First-principles data

* NiHfGe (F-43m, No. 216): vdW-DF2 volume 17.9 Å³ per atom
* rock-salt CaO (Fm-3m, No. 225): r2SCAN+rVV10 volume 13.7 Å³ per atom; vs measured: volume 13.94 Å³/atom (298 K, diffraction)
* ScCuH2 (P4/mmm): r2SCAN meta-GGA volume 9.3 Å³ per atom
* RbO3Cl (R3m, No. 160): DFT (PBEsol) volume 17.5 Å³ per atom; vs measured: volume 17.51 Å³/atom (diffraction)
* ordered Mg0.5Zn0.5Se (P3m1, No. 156): PET-MAD-S 1.6+D3(BJ) (machine-learned potential) volume 24.1 Å³ per atom
* rock-salt AgI: PBE+D3(BJ) volume 27.9 Å³ per atom; vs measured: AgI (P6mm): volume 34.45 Å³/atom (diffraction)
* RhI2Cl (C2/m, No. 12): r2SCAN+rVV10 volume 29.6 Å³ per atom
* Ga2CuSbTe2 (I-4m2, No. 119): r2SCAN meta-GGA volume 27.9 Å³ per atom